chalcopyrite copper gallium ditelluride (space group I4̄2d, No. 122) (temperature: 300) was studied in HSE, where its lattice thermal conductivity along c at 300 K by the Boltzmann equation in HSE06 equals 10.25 W/(m K). Measurements on it find a thermal conductivity of 8 W/(m K) (polycrystal, 295 K, laser flash with Dulong-Petit heat capacity).
Within r²SCAN+rVV10 with HSE06 band edges, rhombohedral InSe(0001) on InN(0001)A is found to have a valence offset (film less substrate) of 0.999 eV and a conduction offset (film less substrate) of 1.44 eV.
A terbium-on-copper antisite in Tb₃CuSiSe₇ (space group P6₃, No. 173) was studied in r²SCAN with HSE06 band edges (remark: further charges may be stable), where its unpaired electrons outside 4f shells (charge +2) equals 0.00 and its unpaired electrons outside 4f shells (charge +1) equals 1.
calcite-type zinc(II) carbonate was studied in r²SCAN, where its magnetic moment equals 0.00 μB per atom.
Within r²SCAN, lanthanum nickel germanide (La₅NiGe₃) (space group P6₃/mcm, No. 193) is found to have an interband ε2 (3 eV) of 13 and an interband ε2 (5 eV) of 10.
Within r²SCAN, Cr₅SiB₂(103) (space group I4/mcm, No. 140) is found to have a surface energy of 2.68 J/m².
Within r²SCAN+rVV10, TlNp2Br6 (space group C2/m) is found to have an energy above hull of 175 meV/atom, a cohesive energy of 3.90 eV/atom and a density of 5.71 g/cm³.
lithium monoarsenide (space group P2₁/c, No. 14) was studied in r²SCAN, where its nearest neighbours (As–As) equals 2.46 Å and its nearest neighbours (Li–As) equals 2.64 Å.
beryllium gallium boride (BeGaB) (space group F4̄3m, No. 216) was studied in HISS, where its lowest optical phonon at the zone centre (negative if imaginary) equals 420.1 cm⁻¹.
strontium iridium gold antimonide (Sr₂Ir₃AuSb₄) (space group P4̄m2, No. 115) was studied in r²SCAN, where its nearest neighbours (Ir–Sb) equals 2.61 Å, its nearest neighbours (Au–Sb) equals 2.73 Å and its nearest neighbours (Sr–Ir) equals 3.51 Å.
MgBe2Zn2Te5 (space group R3m) was studied in PBEsol+D3(BJ), where its volume equals 25.6 Å³ per atom.
FePdSbO₆ (space group P3̄1c, No. 163) was studied in r²SCAN+U, where its calculated least direct gap equals 1.58 eV and its calculated band gap with spin-orbit coupling equals 1.53 eV.
Within r²SCAN+U, strontium cobalt neptunium oxide (SrCoNpO₅) (space group C2/c, No. 15) is found to have an energy above hull of 71 meV/atom and a density of 6.31 g/cm³.
KTl₃(SeO₃)₂ (space group C2/m, No. 12) was studied in r²SCAN, where its electron density of states mass equals 2.0 m_e, its effective density of conduction states at 300 K equals 7.2e+19 per cm³, its distance to the next conduction band equals 0.18 eV, its hole mass equals 1.5 m_e, its hole density of states mass equals 2.1 m_e and its effective density of valence states at 300 K equals 7.8e+19 per cm³.
intermetallic Na₂AuBi (space group Cmcm, No. 63) was studied in r²SCAN+rVV10, where its bulk modulus equals 28 GPa.
Within r²SCAN+rVV10, K2SnS2 (space group P21/c) is found to have an energy above hull of 60 meV/atom, a cohesive energy of 3.37 eV/atom, a density of 2.83 g/cm³ and a formation energy with spin-orbit coupling of -1.074 eV/atom.
non-crystalline C:H (81 at.% C and 19 at.% H, ρ = 2.206 g/cm³) was studied in r²SCAN+rVV10 (remark: a learned potential made the glass), where its pressure equals 7.3 GPa.
intermetallic Ta₅FeRu₆ (space group Immm, No. 71) was studied in r²SCAN, where its largest spin moment within a sphere equals 2.97 μB.
CsRbSiSeS₂ (space group C2/m, No. 12) was studied in r²SCAN+rVV10, where its mean Bader charge (Cs) equals 0.81 e, its mean Bader charge (Rb) equals 0.82 e, its mean Bader charge (Si) equals 2.56 e, its mean Bader charge (Se) equals -1.32 e and its mean Bader charge (S) equals -1.44 e.
Within r²SCAN, the (001) surface of Ta3Mo5 (space group Immm) (ending in Mo over Mo) is found to have a work function of 4.51 eV.
Within r²SCAN with HSE06 band edges, C on O's site in Ge2ON2 (space group Cmc21) (in equilibrium with the phases into which the crystal would decompose) (remark: further charges may be stable) is found to have a formation energy with Fermi level at valence band top (charge -2) of 11.74 eV.
Rb2N2Se (space group C2/c) was studied in r²SCAN+rVV10, where its energy above hull equals 0.0 meV/atom, its cohesive energy equals 3.59 eV/atom and its density equals 3.50 g/cm³.
Within r²SCAN, Hf4ZnGaN2 (space group P-6m2) is found to have a density of states within about 0.2 eV of the Fermi level of 0.292 states/eV per atom.
RbPtTeO₆ (space group P312, No. 149) was studied in r²SCAN, where its Curie temperature equals 22 K, its mean field temperature equals 39 K, its Curie Weiss temperature equals 39 K and its magnon bandwidth equals 52 meV.
Within r²SCAN+SOC, AgCrSe2 (space group R3m) is found to have a magnetic anisotropy constant of -0.27 MJ/m³ and a magnetic anisotropy energy of -0.14 meV per magnetic atom.
hafnium titanium oxide (HfTi₂O₆) (space group P3̄1m, No. 162) was studied in HSE, where its calculated band gap equals 4.25 eV.
Within r²SCAN+rVV10, Cu₂SbTe₂ (space group P6₃/mmc, No. 194) is found to have a mean interband ε2 from 800 to 2500 nm of 47.
Within r²SCAN+SOC, As2P (space group C2/m) (remark: The undoped crystal's own electrons and holes change the coefficient by 10 μV/K or more up to 10¹⁸ per cm³ at 900 K, and the second set's often at heavier doping and lower temperature too. Those values hang on the gap, and on giving electrons and holes the same relaxation time. r2SCAN usually makes a gap too narrow. HSE06 gives these bands a gap of 1.47 eV) is found to have a undoped Seebeck coefficient (best conducting, 600 K) of 135 μV/K, a undoped Seebeck coefficient (best conducting, 900 K) of 42 μV/K, a undoped Seebeck coefficient (second, 600 K) of -647 μV/K, a undoped Seebeck coefficient (second, 900 K) of -443 μV/K, a undoped Seebeck coefficient (third, 600 K) of -628 μV/K and a undoped Seebeck coefficient (third, 900 K) of -449 μV/K.
Within r²SCAN, yttrium lead tin germanide (YPbSnGe) (space group Cmcm, No. 63) is found to have a density of 7.89 g/cm³, an energy above competing phases of 87 meV/atom, a cohesive energy of 3.94 eV/atom and a states at Fermi level of 0.35 per eV per atom.
Within r²SCAN with hybrid band edges, amorphous La0.8Si0.2O1.6 on monolayer WS2 (remark: a learned potential made the glass; this method failed its lab check) is found to have an electron barrier of 3.402 eV and a hole barrier of 0.341 eV.
AuPaI6 (space group P-1) was studied in r²SCAN+rVV10, where its field gradient Vzz (Pa) equals 22.9 ×10²¹ V/m² and its field gradient's asymmetry (Pa) equals 0.30.
Mg2NiO4 (space group Imma) was studied in r²SCAN+U, where its elastic constant (C11) equals 314 GPa, its elastic constant (C12) equals 66.4 GPa, its elastic constant (C13) equals 123 GPa, its elastic constant (C22) equals 255 GPa, its elastic constant (C23) equals 138 GPa and its elastic constant (C33) equals 224 GPa.